crystal	space group	system	functional	remark	result	experiment
Co2Pt4CuAl (010)	Cm	4.1 Å slab	HSE06	doubtful: it includes the strain energy of another functional's geometry	surface energy γ 1.78 J/m2	-
Sc3Zr4Al	Immm	-	r2SCAN	-	occupation n_3d per Sc atom 1.8; normalized first moment of the occupied Sc 3d projected density of states about EF -1.14 eV; occupation n_4d per Zr atom 3.2; normalized first moment of the occupied Zr 4d projected density of states about EF -1.30 eV; occupation n_3p per Al atom 2.5; normalized first moment of the occupied Al 3p projected density of states about EF -2.26 eV	-
MgScGa	P-62m	-	r2SCAN	-	E_form -0.49 eV atom⁻¹	-
CeYH2I4	P-6m2	-	r2SCAN+rVV10	-	calculated band gap including spin-orbit coupling 0.74 eV	-
GdMgGa	P-62m	-	r2SCAN	-	DOS(EF) 0.12 per eV per atom	-
ScNi2	Fd-3m	-	optB86b-vdW	-	volume 13.4 Å³ per atom	volume 13.72 Å³/atom (diffraction)
monoclinic Ga2O3	-	carbon-on-oxygen substitution neighboring a sulfur-on-oxygen substitution	HSE06	C_O–S_O(+6) may not be converged; the host may rearrange around C_O–S_O(+6)	M_tot (q = +6) 0 μB	-
Cu3VTe3Se	R3m	-	r2SCAN	signs depend on the cell's orientation	ionic Pockels coefficient r33 -0.57 pm/V; ionic Pockels coefficient r22 0.45 pm/V; ionic Pockels coefficient r13 0.47 pm/V; ionic Pockels coefficient r51 0.07 pm/V	-
Y3NiGa3Ge2	P-62m	-	r2SCAN	-	elastic constant C11 127 GPa; elastic constant C12 68.4 GPa; elastic constant C13 57.2 GPa; elastic constant C33 182 GPa; elastic constant C44 78.3 GPa	-
Sr5Si7	P-62m	-	r2SCAN	-	plasma energy 2.42 eV; rms Fermi velocity ⟨v_F²⟩^(1/2) 5.13 ×10⁵ m/s; product of resistivity and mean free path 44.6 ×10⁻¹⁶ Ω m²; ωp,min 0.81 eV; max. plasma freq. 4.02 eV; best-axis ρλ 16.5 ×10⁻¹⁶ Ω m²	-
Ag2RhF6	P21/c	-	r2SCAN	-	magnetic moment at the Ag site 0.14 μB; magnetic moment at the Rh site 0.35 μB	-
CsNiI3	P63/mmc	-	HSEsol	not the ground state	calculated band gap Eg 2.34 eV	optical gap 1.47 eV (powder, diffuse reflectance)
ErTiSi (101)	P4/nmm	top layer half a layer of Si, then Ti	r2SCAN	-	electron work function 4.56 eV	-
NbNiB2	Pnma	-	r2SCAN + SOC	The undoped crystal's own electrons and holes change the coefficient by 10 μV/K or more up to 10²¹ per cm³ at 300 K, up to 10²¹ at 600 K and up to 10²¹ at 900 K, and the second set's often at heavier doping and lower temperature too. Those values, of which some even have their sign reversed, hang on the overlap, and on giving electrons and holes the same relaxation time. r2SCAN can close a real gap	undoped conductivity σ divided by scattering time τ at 300 K 170 ×10¹⁸ per Ω m s; undoped conductivity σ divided by scattering time τ at 600 K 180 ×10¹⁸ per Ω m s; undoped conductivity σ divided by scattering time τ at 900 K 180 ×10¹⁸ per Ω m s	-
Ca6Sb2AsP	P21/c	-	r2SCAN+rVV10	without LO-TO splitting	highest-frequency Γ mode without LO–TO splitting 305 cm^-1	-
Na2TiTe3O12	C2/m	-	r2SCAN	-	mean net atomic charge of Na from Bader analysis 0.92 e; mean net atomic charge of Ti from Bader analysis 2.41 e; mean net atomic charge of Te from Bader analysis 3.52 e; mean net atomic charge of O from Bader analysis -1.23 e	-
YIn3S6	P21/m	-	r2SCAN	-	mean net atomic charge of Y from Bader analysis 2.03 e; mean net atomic charge of In from Bader analysis 1.45 e; mean net atomic charge of S from Bader analysis -1.06 e	-
BaMg2CoGa	P4/mmm	-	r2SCAN	-	elastic shear modulus 31.5 GPa; elastic modulus 76.5 GPa; Poisson's ratio 0.22; ρ 4.40 g/cm3; incompressibility K 44.5 GPa; A^U 1.9	-
Sc4Al3N7	Cm	neutral vacant scandium site (site 1 of 4), 42-site supercell, all Δμ = 0 relative to the elemental phases	SevenNet-0 (machine-learned potential)	-	E_form 6.96 eV	-
KRhIO6	P312	-	HSE06	-	maximum absolute local magnetic moment on Rh (atomic-sphere integration) 0.53 μB; maximum absolute local magnetic moment on O (atomic-sphere integration) 0.13 μB	-
LaSnSe	P4/nmm	-	r2SCAN+rVV10	-	wavelength of the dip in R(λ) 570 nm; reflectance at the local minimum of the reflection spectrum 30 %	-
CaCoSi2 (131)	Cmcm	NM calculation	r2SCAN	-	surface energy γ 1.23 J/m2	-
Cs8Zn3BeTi4O16	I-4	-	r2SCAN	-	E_form -2.44 eV atom⁻¹	-
MgTi2Pt4Zn	R-3m	-	r2SCAN	-	occupation n_3d per Ti atom 2.8; normalized first moment of the occupied Ti 3d projected density of states about EF -2.92 eV; occupation n_5d per Pt atom 9.1; normalized first moment of the occupied Pt 5d projected density of states about EF -3.92 eV; occupation n_3d per Zn atom 10; normalized first moment of the occupied Zn 3d projected density of states about EF -7.62 eV	-
Hf2InN	P63/mmc	zirconium-on-hafnium substitution, 1 out of 16	r2SCAN	-	DOS within ~0.4 eV of EF 0.337 states/eV per atom	-
InGa3N4(010) (Cm) [wurtzite (11-20)]/PbTiO3(100) (Pm-3m)	-	-	r2SCAN+rVV10	-	interfacial work of separation 2.44 J/m2; shortest interatomic distance across the interface 1.96 Å; dipole-induced potential shift at the interface 0.20 eV	-
4M-YSeF	-	fluorine-on-selenium antisite, 2e site (0.16, 0.25, 0.99)	r2SCAN with HSE06 band edges	further charges may be stable	E(+1/0) - E_VBM 2.98 eV; E_CBM - E(+1/0) 0.07 eV	-
Ca5Pd2	C2/c	-	r2SCAN	-	volume 30.1 Å³ per atom	-
KGe2V3O9	P63/mmc	-	r2SCAN+DMFT at 600 K	-	spectral weight on magnetic ions normalised to the total at the poorer edge of the DMFT energy gap, assigned 0 if there is no gap or a broad band sets it 88 %	-
alpha-NiMoO4	-	+2.4% biaxial strain parallel to (100), zero out-of-plane strain	r2SCAN	-	magnetic moment per atom 0.33 μB per atom	-
Rb4KHg3F12	Im-3m	-	r2SCAN	-	occupation n_2p per F atom 5.7; normalized first moment of the occupied F 2p projected density of states about EF -2.74 eV	-
SrRh3P3	C2/m	-	r2SCAN	-	average Bader volume of Sr 18.9 Å³; average Bader volume of Rh 18.0 Å³; average Bader volume of P 18.7 Å³	-